The element iridium has an ionization potential of 8.97 eV.

What is the ionization potential of platinum? It is 8.96 eV.

In the gas phase, gold has an ionization potential of 9.23 eV as a free atom.

For mercury, the ionization potential is 10.44 eV.